Simulation summary

Compound & Symmetry & Method & Remark & Formation energy from the elements [eV/atom] & experimental value \\
\hline
In20Au4CuRh5LiNa & No. 8 & r2SCAN & - & -0.31 & - \\
ordered TaIr6Al0.5Ga0.5 & No. 139 & PET-OMat-S (machine-learned potential) & - & -0.48 & - \\
PdCuC & P-3 & r2SCAN & - & -0.04 & - \\
scandium tin nitride Sc2Sn3N4 & No. 11 & r2SCAN+rVV10 & - & -0.90 & - \\
SrCrIn5 intermetallic & No. 123 & r2SCAN & - & -0.21 & - \\
HfPtZn2 intermetallic & No. 63 & r2SCAN & - & -0.59 & - \\
iron gallium germanide FeGaGe2 & No. 63 & r2SCAN & - & 0.01 & - \\
Re4CoNiSn6 intermetallic & No. 71 & LDA & doubtful: it includes the strain energy of another functional's geometry & 0.18 & - \\
samarium copper antimonide SmCuSb2 & No. 129 & r2SCAN & - & -0.76 & - \\
indium selenide In3Se4 & No. 12 & optB88-vdW & - & -0.51 & - \\
titanium vanadium sulfide TiVS2 & No. 194 & r2SCAN & - & -1.43 & - \\
BaSr2SnN & P4/mmm & LAK & - & -0.63 & - \\
NbIrCo2 intermetallic & No. 38 & RPA@r2SCAN & - & -0.29 & - \\
Hf3RhAu2Al3 intermetallic & No. 189 & r2SCAN & - & -0.78 & - \\
MgAu3Al2 intermetallic & No. 123 & r2SCAN & - & -0.40 & - \\
CuHg2AlSe4 & I-4 & HSE06 & doubtful: it includes the strain energy of another functional's geometry & -0.56 & - \\
Sc2Cu3Al & P63/mmc & r2SCAN & - & -0.38 & - \\
potassium lithium niobium sulfide KLi2NbS4 & No. 121 & r2SCAN & - & -1.38 & - \\
rubidium thallium uranium telluride RbTl2UTe4 & No. 10 & r2SCAN+rVV10 & - & -0.71 & - \\
rubidium lithium calcium bromide RbLiCaBr4 & No. 11 & r2SCAN+rVV10 & - & -2.03 & - \\
monoclinic NiErO3 & - & r2SCAN+U & - & -2.56 & - \\
berthierite (FeSb2S4) & No. 62 & vdW-DF3-opt2 & - & -0.32 & formation enthalpy -256.2 kJ/mol (298.15 K, critical compilation of equilibrium and calorimetric data) \\
tetragonal SrC2 & I4/mmm & PBE+D3 & - & 0.01 & formation enthalpy -0.259 eV/atom (298 K) \\
cesium zinc bismuth bromide CsZnBiBr6 & No. 163 & PET-MAD-S 1.6 (machine-learned potential) & - & -1.29 & - \\